scheelite-type potassium pertechnetate (KTcO4)
functional: r2SCAN
S_vib(50 K): 21.6 J/(mol K)
S_vib(100 K): 58.2 J/(mol K)
S_vib(200 K): 116.4 J/(mol K)
S_vib(298 K): 158.4 J/(mol K)
S_vib(600 K): 246.6 J/(mol K)
S_vib(1000 K): 318.0 J/(mol K)
measured: standard entropy = 164.8 J/(mol K) (298.15 K, low-temperature calorimetry)

orthorhombic ordered Sc0.8Al0.2N [Immm]
functional: PET-OMAD-S (machine-learned potential)
wavenumber of the lowest-lying optical phonon at the Brillouin zone centre (negative if imaginary): 103.5 cm^-1
mean linear expansion coefficient α at room temperature: 11.01 ×10⁻⁶ K⁻¹
mode-averaged Grüneisen parameter at room temperature: 2.358
Cp (300 K): 38.20 J/(mol K)
S at 298.15 K: 30.96 J/(mol K)

monoclinic C4Cr2TaW [C2/m]
functional: PBEsol+DMFT
coefficient of the T-linear term in the electronic heat capacity: 32.928 mJ/(mol K²)

tetragonal Hf5Si4 [P4_12_12]
functional: r2SCAN
energy above hull (E_hull): 6 meV/atom
cohesive energy: 6.45 eV atom⁻¹
N(E_F): 0.51 per eV per atom
unrenormalised electronic heat capacity coefficient: 10.89 mJ/(mol K²)
density: 10.5 g/cm3
E_form (SOC): -0.847 eV atom⁻¹

rhombohedral AgCo3NbTa [R3m]
functional: PBEsol+DMFT
coefficient of the T-linear term in the electronic heat capacity: 13.200 mJ/(mol K²)

cubic AgCoP [F-43m], on the lattice of RhCoP
functional: PBEsol+DMFT
coefficient of the T-linear term in the electronic heat capacity: 8.832 mJ/(mol K²)

orthorhombic CoInNiSb [Pmma]
functional: PBEsol+DMFT
coefficient of the T-linear term in the electronic heat capacity: 27.244 mJ/(mol K²)

tetragonal AgGePd3 [P4/nmm]
functional: PET-MAD, harmonic, on a structure that the potential relaxed and DFT didn't
ω_upper/ω_lower of the lowest phonon gap (MLIP, 1 if none): 1.16
zero-point energy from a machine-learned potential: 26.3 meV/atom
vibrational entropy at 298 K from a machine-learning potential: 185.0 J/(mol K)